PBEsol predicts that rock-salt rubidium bromide in Fm-3m (at 4.5 GPa) (remark: without LO-TO splitting) has a highest-frequency Γ mode without LO–TO splitting of 130 1/cm. Experimentally, RbBr (Fm-3m) has a highest zone-centre phonon of 88 cm⁻¹ (film, far-infrared transmission).

r2SCAN+rVV10 predicts that niobium oxydiiodide in P-1 has a cell volume per atom of 27.1 Å³/atom.

HSE06 gives LiNi3O4 in Cmmm a maximum local moment m_max of 1.68 μB, a saturation magnetisation μ_0M_s of 0.17 T and a ferromagnetic stabilization energy relative to the lowest competing magnetic order of -76 meV per magnetic atom.

r2SCAN predicts that YNi2GeP in I4mm has a cell volume per atom of 14.9 Å³/atom.

learned potential, on a structure that it relaxed and DFT didn't predicts that a (211) slab of CoNi3B4 in Amm2 has a hydrogen adatom adsorption energy E_ad predicted by an ML potential on its own relaxed structure of -0.39 eV, an E_ads(OH) from MLIP relaxation of -0.80 eV and a ΔE_H* − ΔE_OH* (ML potential, structure optimized with the same potential) of 0.41 eV.

PBEsol gives a (110) slab of TaNbRu2 in P4/mmm (8.6 Å film) an electron work function of 4.74 eV.

r2SCAN+rVV10 gives RbYO2 in R-3m a formation energy per atom of -3.02 eV per atom.

PET-OMAD-S (machine-learned potential) predicts that B2 ScAg has a cell volume per atom of 19.3 Å³/atom. Measurements on it find a volume of 19.86 Å³/atom (diffraction).

r2SCAN+rVV10 predicts that ZnSnSb2 in I-42d has a formation energy per atom of -0.08 eV per atom.

LDA gives GeSiC2 in P-6m2 (-3% uniaxial strain along [1-100]) a theoretical band gap of 1.26 eV.

isotropic Eliashberg theory in r2SCAN gives CaPt3As in I4mm a T_c (isotropic Migdal–Eliashberg) of 0.8 K.

r2SCAN+rVV10 predicts that antimony selenide iodide in Pnma has a static ε_r of 62.5.

perturbation theory (r2SCAN) gives ZnAl2As4 in Pna21 (temperature: 300, bands: hse06, carriers: holes, doping: 19) a high-frequency dielectric constant used as input to AMSET of 10.0.

LDA predicts that NbTeF2 in P4/mmm (+3.6% biaxial strain in the (001) plane) has a theoretical band gap of 0.00 eV.

r2SCAN gives CaHg(SeO3)2 in P2_1/c a formation energy per atom of -1.36 eV per atom.

r2SCAN predicts that Ta2N3 in R-3c has a cell volume per atom of 11.5 Å³/atom.

PBEsol predicts that CsCl-type MgSc has a λ_ep of 0.334 and an electronic MFP λ_e (T = 300 K) of 4.207 nm.

PBEsol predicts that zinc-blende indium(III) nitride has a length of lattice vector a of 4.989 Å, a mass per unit volume of 6.891 g/cc, an average nearest-neighbor distance of 2.160 Å and an average nearest-neighbor distance around In (CN = 4) of 2.160 Å. Measurements on it find a = 4.98 Å (3C, 298 K) and a density of 6.97 g/cm³ (cubic, X-ray).

PBE predicts that FeAsO4 in Pc has a mass per unit volume of 2.90 g/cc, a formation energy ΔE_cp relative to the most competing phases of -45 meV atom⁻¹ and a cohesive energy (E_coh) of 4.60 eV per atom. In experiments on FeAsO4 (monoclinic, P21/c), the density is 4.32 g/cm³ (single crystal, specific gravity).

optB86b-vdW gives Cs2Po in Pnma a total magnetic moment per atom of 0.00 μB/atom.

PBEsol gives RuCu2Al3 in P4/mmm a C33 of 227.7 GPa, a C44 of 108.3 GPa, a VRH Poisson's ratio of 0.268, a longitudinal sound speed in the polycrystalline material of 6.410 km/s, an aggregate shear-wave velocity V_S of 3.611 km/s and an elastic Debye temperature θ_D of 508.1 K.

PBE predicts that InAlSb2 in P-4m2 (at 8 GPa) has a cell volume per atom of 29.1 Å³/atom.

HSE06 predicts that Cs2NaAlF6 in Fm-3m has a total magnetic moment per atom of 0.00 μB/atom.

PBEsol+D3(BJ) predicts that Janus SnSSe (+3% biaxial strain in the (0001) plane) has a theoretical min. direct gap of 0.392 eV.

r2SCAN+rVV10 predicts that NaAs4O6I in P6/mmm (remark: without LO-TO splitting) has a highest-frequency Γ mode without LO–TO splitting of 800 1/cm.

PBEsol gives RhZr2N2 in I4/mmm a bulk resistivity at room temperature of 15.1 micro-ohm cm.

PBEsol predicts that hcp Y in P63/mmc has a C44 of 26.92 GPa, a VRH Poisson's ratio of 0.236, a longitudinal sound speed in the polycrystalline material of 4.076 km/s, an aggregate shear-wave velocity V_S of 2.394 km/s and an elastic Debye temperature θ_D of 251.1 K. Measurements on Y (P63/mmc) find a C44 of 24.31 GPa, a Poisson's ratio of 0.265 (hcp), a longitudinal speed of sound of 4280 m/s (α), a transverse speed of sound of 2420 m/s (α) and a Debye temperature of 214 K (298 K, calorimetric).

r2SCAN gives NaP3 in R-3m (remark: doubtful: it relaxed to a cell whose proportions differ from the given one's by over 8%) a theoretical min. direct gap of 1.560 eV.

HSE06 gives Li2Y2CdTe5 in P3m1 a cell volume per atom of 30.0 Å³/atom.

r2SCAN with spin-orbit coupling gives Li2HgSnTe4 in I-4 a conduction-band-edge spin splitting calculated with r²SCAN of 1 meV, a r2SCAN Rashba coefficient α_R at the CBM of 0.12 eV Å, a fraction of the CBM spin texture along a single axis (r2SCAN) of 50 %, an overall single-axis fraction of the CBM spin texture (r2SCAN) of 50 % and a valence-band-edge valley splitting calculated with r²SCAN of 0.000 meV.

r2SCAN predicts that Rb2Te3 in Cmc2_1 has a formation energy per atom of -0.88 eV per atom.

r2SCAN gives GaAl(BO3)2 in R-3 a theoretical band gap of 5.86 eV.